Calculated properties

crystal; symmetry; method; enthalpy of fusion from a DFT-corrected potential [kJ/mol]; volume change on fusion from a machine-learning potential with DFT corrections [%]; melting point [K]; lab value
Nb5Si3; I4/mcm; PET-MAD corrected by r2SCAN, by thermodynamic integration; 360.8; 7.2; 2747; melting point 2793 K
SrPr2Sc2O7; I4/mmm; PET-OMat corrected by r2SCAN, by thermodynamic integration; 264; 10.7; 2111; -